Calculated properties

formula; space group; system; theory; remark; result; measured
C2H6N4O4PRb; Fdd2; T/K = 300; r2SCAN+rVV10; -; 50% quantile of the κL-weighted phonon frequency distribution for a 100 nm grain size 45 cm-1; -
Rb3GePSe7; P-1; -; r2SCAN+rVV10; -; formation energy per atom -0.81 eV per atom; -
L10 TiRh; -; -3% strain applied along the [001] axis; HSE; -; calculated band gap 0.00 eV; unstrained TiRh (phase not stated): band gap = 0 eV (a metal, no gap)
Ba6RhAg2; P21/c; -; r²SCAN; -; V/N 44.8 Å^3/atom; -
PaPSe; I4/mmm; -; r²SCAN; -; "Pa 6d partial density of states at the Fermi level per eV per Pa atom 0.27; Pa 5f partial density of states at the Fermi level per eV per Pa atom 1.59; P 3p partial density of states at the Fermi level per eV per P atom 0.12; Se 4p partial density of states at the Fermi level per eV per Se atom 0.034"; -
RaAl2O(BO3)2; R32; -; r²SCAN; -; calculated band gap 4.92 eV; -
Ag2Al2Se3S; C2; -; GGA-PBEsol; -; "aggregate shear-wave velocity VS 1.878 km/s; Debye temperature from elastic wave velocities 220.3 K; directional harmonic mean hole mass ⟨1/mh*⟩⁻¹ 0.419 m₀"; -
TiS; P-6m2; -; r²SCAN; -; formation energy per atom -1.65 eV per atom; TiS (P63/mmc): formation enthalpy = -269.8 kJ/mol, or -1.398 eV/atom (thermochemical tables of Kubaschewski et al.)
La6Sn3O2(011); Cmmm; -; r²SCAN; -; surface energy γ 0.73 J m-2; -
SrAg2PbCl6; R-3; +1.5% strain applied along the [1-100] axis; DFT-LDA; -; lowest optical-branch frequency at the BZ center (negative for an imaginary mode) 23.95 cm-1; -
Y4Al4O11; Pm; -; r²SCAN; signs depend on the cell's orientation; "r11 -4.82 pm/V; r33 3.75 pm/V; r31 -2.34 pm/V; r51 1.43 pm/V; r13 1.05 pm/V; r53 -0.95 pm/V"; -
Th4PaO10; I4/m; -; r²SCAN; -; Pa magnetic moment 0.76 Bohr magnetons; -
Zr3CoNiRhAl3; P-6; -; r²SCAN; -; "shear modulus of elasticity 63.4 GPa; Young's modulus (Y) 166 GPa; Poisson's ratio ν 0.31; density 6.54 g cm⁻³; bulk modulus −V(∂P/∂V) 148 GPa; universal anisotropy factor AU 1.8"; -
Y3Zn3Ge; Imm2; -; r²SCAN; -; "shear modulus of elasticity 43.9 GPa; Young's modulus (Y) 109 GPa; Poisson's ratio ν 0.25; density 5.70 g cm⁻³; bulk modulus −V(∂P/∂V) 70.7 GPa; universal anisotropy factor AU 0.40"; -
SrCaLaSbO6; Pc; -; r²SCAN; -; "effective hole mass parallel to b 4.6 m₀; hole effective mass along a 5.3 m₀; mh* (⊥ ab plane) 11 m₀"; -
K2Pt; P63/mmc; -; r2SCAN+rVV10; -; magnetization M 0.00 μB/atom; -
TiSn2PtS8; P-3m1; -; SG4; -; "calculated largest gap near EF 0.359 eV; calculated HOMO-LUMO energy gap ΔEHL 0.359 eV"; -
C10H8AgClN2; C2/c; -; r2SCAN with spin–orbit coupling; -; S_undoped(900 K) with DOS scattering 913 uV/K; -
LN-type ZnSnO3; -; -; r2SCANh; -; V/N 11.1 Å^3/atom; -
Zr2O(PO4)2; Cmce; -; r2SCAN+rVV10; -; V/N 13.2 Å^3/atom; volume = 13.06 Å³/atom (diffraction)
IrGa2; Cmcm; -; HSE06 with spin–orbit coupling; -; "intrinsic σ/τ along the a axis at 300 K 1000 ×10¹⁸ per Ω m s; intrinsic σ/τ along the a axis at 600 K 1000 ×10¹⁸ per Ω m s; intrinsic σ/τ along the a axis at 900 K 1000 ×10¹⁸ per Ω m s; relaxation-time-normalized electrical conductivity of the undoped crystal parallel to the b axis at 300 K 110 ×10¹⁸ per Ω m s; relaxation-time-normalized electrical conductivity of the undoped crystal parallel to the b axis at 600 K 110 ×10¹⁸ per Ω m s; relaxation-time-normalized electrical conductivity of the undoped crystal parallel to the b axis at 900 K 100 ×10¹⁸ per Ω m s"; -
Ba2InO3F; P4/nmm; (102) surface, ending in O over In (out of InO), half a plane of Ba, O, O (out of InO) and F, from the bulk band edges; HSE; -; conduction band minimum below the vacuum level 0.56 eV; -
PdBi3; Pnma; -; r2SCAN+rVV10; -; "density 11.10 g cm⁻³; decomposition energy (negative if stable) 51 meV atom⁻¹; E_coh 3.14 eV per atom; N(EF) 0.42 per eV per atom"; -
CsIOF4; Pnma; conduction electrons; r2SCAN with spin–orbit coupling; The electrons are so heavy that they may hop rather than move in bands, which the calculation assumes; "thermopower at 900 K for a doping level of 1e+18 cm⁻³ -779 uV/K; thermopower at 900 K for a doping level of 1e+19 cm⁻³ -581 uV/K; thermopower at 900 K for a doping level of 1e+20 cm⁻³ -382 uV/K; thermopower at 900 K for a doping level of 1e+21 cm⁻³ -178 uV/K"; -